With r2SCAN, we obtain for TbAsO4 (I41/amd) a B/G of 2.42, a longitudinal wave velocity of 5.98 km s⁻¹, a S-wave velocity V_S of 3.08 km s⁻¹, a Debye velocity of 3.45 km s⁻¹, a Θ_D of 435 K and a κ_L,min of 1.2 W/m·K. With r2SCAN, we obtain for MgRuRhIrGeSi (#62) a volume per atom of 13.7 Å³/atom. Calculations on the Fe3Al2B2 (110) surface (#65) (film thickness 11.4 Å) with HSE06 yield a calculated energy band gap of 0.00 eV. Calculations on Ca2Rh3ZnGe4 (P-4m2) with r2SCAN yield an imaginary part of the dielectric constant due to interband transitions at 0.5 eV of 88, an imaginary part of the dielectric constant due to interband transitions at 0.75 eV of 55, an imaginary part of the dielectric constant due to interband transitions at 1 eV of 35, an imaginary part of the dielectric constant due to interband transitions at 1.25 eV of 26, an imaginary part of the dielectric constant due to interband transitions at 1.5 eV of 17 and an imaginary part of the dielectric constant due to interband transitions at 2 eV of 8.2. With r2SCAN, we obtain for Sc2Co2Ga (#71) a d ln M/d ln V of 3.31 and a bulk modulus (K) of 114 GPa. Calculations on rock-salt MnO (Fm-3m) with r²SCAN+U yield a √⟨u²⟩ per Cartesian component for Mn at 298 K of 0.077 Å and a √⟨u²⟩ per Cartesian component for O at 298 K of 0.080 Å. Calculations on hexagonal MoS2(0001) grown on rhombohedral ZnSnF6(01-12) with r²SCAN+rVV10 with HSE06 band edges yield a hole barrier from MoS2 into ZnSnF6 of 5.95 eV and an electron barrier from ZnSnF6 into MoS2 of 1.07 eV. Calculations on ordered Sb2AsTe0.5S1.5 (#8) with HSE06+D3 yield a length of lattice vector a of 11.01 Å, a unit-cell parameter b of 3.998 Å, a cell length c of 12.73 Å, a ρ of 5.556 g/cc, a mean distance to the closest neighbouring atom of 2.501 Å and a conventional-cell β of 113.3 °. With r²SCAN+rVV10, we obtain for B2 SmRh(110)/rhombohedral MoB2(10-11), coincidence cell 2 a work of separation per unit area of 3.79 J m-2, a shortest interatomic distance across the interface of 2.08 Å and a work function difference (SmRh minus MoB2) of -1.57 eV. With r2SCAN, we obtain for MnIrAs (#216) an energy above the convex hull of competing phases of 127 meV/atom and a total DOS at the Fermi energy of 0.42 per eV per atom. With HSE06, we obtain for Na5AgBr6 (#12) a calculated energy band gap of 4.25 eV. With r2SCAN, we obtain for K2Sb2(SO4)F6 (P21/c) a volume per atom of 16.3 Å³/atom. Experimentally, K2Sb2(SO4)F6 (P21/c) has a volume of 16.34 Å³/atom (diffraction). Calculations on tin monosulfide (SnS) (#221) with HSE12 yield a N(E) within ~0.2 eV of E_F of 0.326 states/eV per atom and a Fermi-surface average of v_F of 6.906 10⁵ m/s. Calculations on Mg2Ag5Au5 (#12) with r2SCAN yield a bare Drude plasma energy of 6.92 eV, a minimum Drude plasma frequency over polarization directions of 6.51 eV, a −ε′/ε″ (633 nm) of 3.4, a fraction of incident sunlight absorbed by an opaque specimen of 17 %, a visible light transmission (VLT) through a 10 nm film of 48 % and a width of the hyperbolic region of 0.00 eV. Calculations on Li2Np3PuS6 (#12) with r2SCAN yield a density of states at the Fermi level with spin-orbit coupling of 0.26 per eV per atom. Calculations on bismuth telluride (Bi2Te3) (#42) with r²SCAN + SOC (remark: The undoped crystal's own electrons and holes change the coefficient by 10 μV/K or more up to 10¹⁹ per cm³ at 300 K, up to 10²⁰ at 600 K and up to 10²⁰ at 900 K, and the second set's often at heavier doping and lower temperature too. Those values, of which some even have their sign reversed, hang on the gap, and on giving electrons and holes the same relaxation time. r2SCAN usually makes a gap too narrow. HSE06 gives these bands a gap of 0.17 eV) yield an intrinsic c-axis conductivity per unit relaxation time (σ_c/τ) at T = 300 K of 0.23 ×10¹⁸ per Ω m s, an intrinsic c-axis conductivity per unit relaxation time (σ_c/τ) at T = 600 K of 2.4 ×10¹⁸ per Ω m s and an intrinsic c-axis conductivity per unit relaxation time (σ_c/τ) at T = 900 K of 6.1 ×10¹⁸ per Ω m s. Calculations on ordered Ge0.75Sn0.25C (#6) with r2SCAN yield an average distance from the Sn site to the atoms in its nearest-neighbour shell of 2.426 Å. With r2SCAN, we obtain for Sr5Zn4 (#12) an imaginary part of the dielectric constant due to interband transitions at 3 eV of 3.4 and an imaginary part of the dielectric constant due to interband transitions at 5 eV of 2.8. With r²SCAN+rVV10, we obtain for Sc3SeI4Cl3 (#156) a ΔE_f of -1.87 eV/atom. Calculations on electrons in BaZnSn2F8 (P-1) with r²SCAN + SOC yield a largest ratio of power factor to scattering time at 300 K of 14 ×10¹⁰ W/(m K² s), a largest ratio of power factor to scattering time at 600 K of 38 ×10¹⁰ W/(m K² s) and a largest ratio of power factor to scattering time at 900 K of 56 ×10¹⁰ W/(m K² s). Calculations on Na2LaScSeS3 (#6) with r2SCAN yield a lowest ω_opt(Γ) (< 0 if imaginary) of 66.77 cm-1, a mean high-frequency relative permittivity of 5.311 and a static refractive index n(0) averaged over directions of 2.305. With r2SCAN, we obtain for the bcc tantalum (211) surface (Ta termination above Ta) an outward relaxation of surface Ta atoms relative to the slab center of -0.19 Å. Calculations on Sr4GaGe3 (Pmm2) with r2SCAN yield a Ga 4s electron count per atom (filled states) of 1.4, an occupied Ga 4s band center relative to the Fermi level of -5.80 eV, a Ga 4p electron count per atom (filled states) of 2.8, an occupied Ga 4p band center relative to the Fermi level of -1.55 eV, a Ge 4s electron count per atom (filled states) of 1.6 and an occupied Ge 4s band center relative to the Fermi level of -8.21 eV. With r2SCAN, we obtain for MnFeB3 (#63) a K_0 of 223 GPa.